At the r²SCAN+U level, GeMnO5Sn [No. 15] shows a maximum sphere-projected spin moment of 4.18 Bohr magnetons.
At the r²SCAN+U level, CrMnNbO6 [No. 102] shows a maximum sphere-projected spin moment of 2.63 Bohr magnetons and an energy of the lowest competing magnetic order relative to the lowest altermagnetic order of -5.7 meV per magnetic atom.
At the r²SCAN+U level, KO3U [No. 221] shows a maximum sphere-projected spin moment of 0.93 Bohr magnetons. In the lab, it shows an ordered moment of 0.2 μB (for U, roughly, at a low temperature, by neutron diffraction, on a powder).
At the r²SCAN+U level, Ba2GdMoO6 [C2/m] shows a maximum sphere-projected spin moment of 6.83 Bohr magnetons.
At the r²SCAN+U level, double perovskite Ba2NiMoO6 [Fm-3m] shows a maximum sphere-projected spin moment of 1.72 Bohr magnetons. Experiment gives it an ordered moment of 2.04 μB (for Ni, neutron powder diffraction).
According to r²SCAN, O9Rh2Sr3 [No. 167] has a maximum sphere-projected spin moment of 1.01 Bohr magnetons and an energy of the lowest competing magnetic order relative to the lowest altermagnetic order of -63 meV per magnetic atom.
According to r²SCAN, Ni2Sc3Y2 [No. 12] has a maximum sphere-projected spin moment of 0.14 Bohr magnetons.
According to r²SCAN+rVV10, K2NpTe3 [C2/m] has a maximum sphere-projected spin moment of 3.30 Bohr magnetons.
According to r²SCAN+U, BaCoO5Ta [No. 15] has a maximum sphere-projected spin moment of 2.85 Bohr magnetons.
At the r²SCAN level, Eu2Be2GeO7 [P-421m] shows a maximum sphere-projected spin moment of 5.96 Bohr magnetons, a mean spin-splitting energy over the uppermost 1 eV of the occupied bands of 0.010 eV, an avg. spin splitting (CBM to CBM + 1 eV) of 0.004 eV and an energy of the lowest competing magnetic order relative to the lowest altermagnetic order of -0.3 meV per magnetic atom.
According to r²SCAN+U, CoSO4 [I-4] has a maximum sphere-projected spin moment of 2.54 Bohr magnetons. In the lab, CoSO4 (Pnma) shows an ordered moment of 3.22 μB (for Co, 4.2 K, neutron diffraction).
According to r²SCAN, Al2Ni3Ti [No. 123] has a maximum sphere-projected spin moment of 0.48 Bohr magnetons.